Computed values

CuLaSe2 (space group R-3m); r2SCAN; V/N 33 Å^3/atom [experimental value: CuLaSe2 (P21/c): volume 23.06 Å³/atom (diffraction)]
Pt5Ac3 (space group P-62m); r2SCAN; V/N 24 Å^3/atom
Ag2CdGeSeS3 (space group Pmn21); r2SCAN; V/N 24 Å^3/atom
Sc2BSi2 (space group I4/mmm); PBEsol; V/N 17 Å^3/atom
PbBr2Cl2 (space group C2/m); r2SCAN+rVV10; V/N 30 Å^3/atom
Ni2YB2C (space group I4/mmm); PBE; V/N 11 Å^3/atom
ZnMgO2 (space group R3m); r2SCAN; V/N 12 Å^3/atom
NaBeF3 (space group P213); r2SCAN; V/N 13 Å^3/atom
AlFe2B2 (space group Cmmm); PBE; V/N 9 Å^3/atom [experimental value: volume 9.28 Å³/atom (diffraction)]
Be3Os2Si (space group C2); PBEsol; V/N 11 Å^3/atom
PdFeRbF6 (space group P4/nmm); r2SCAN+U; V/N 16 Å^3/atom
InGa2Sb3 (space group I-4m2); PET-OMAD-S (machine-learned potential); V/N 30 Å^3/atom
B2O3 (space group C2); r2SCAN; V/N 12 Å^3/atom [experimental value: B2O3 (P3121): volume 9.05 Å³/atom (diffraction)]
AgKBr3 (space group Pnma); r2SCAN+rVV10; V/N 29 Å^3/atom
MgP2O6 (space group P4_32_12); r2SCAN; V/N 14 Å^3/atom
AlPNCl5 (space group P-1); r2SCAN+D4; V/N 26 Å^3/atom
NbSr2KS5 (space group I4/mcm); r2SCAN; V/N 26 Å^3/atom
rutile ZnF2; PBEsol (remark: doubtful); V/N 12 Å^3/atom [experimental value: volume 11.56 Å³/atom (diffraction)]
Al2SrSe4 (space group Cccm); r2SCAN+rVV10; V/N 27 Å^3/atom
PdF4 (space group Fdd2); r2SCAN+rVV10; V/N 12 Å^3/atom [experimental value: volume 12.57 Å³/atom (diffraction)]
rock-salt CsF; PET-OMAD-S (machine-learned potential); V/N 26 Å^3/atom [experimental value: volume 27.11 Å³/atom (diffraction)]
BeRh (space group P2_13); r2SCAN; V/N 11 Å^3/atom
chalcopyrite CuGaSe2 (space group I-42d); LDA; V/N 21 Å^3/atom [experimental value: volume 21.76 Å³/atom (293 K, diffraction)]
NaTl-type GaLi; PET-OMat-S (machine-learned potential); V/N 15 Å^3/atom [experimental value: volume 14.54 Å³/atom (diffraction)]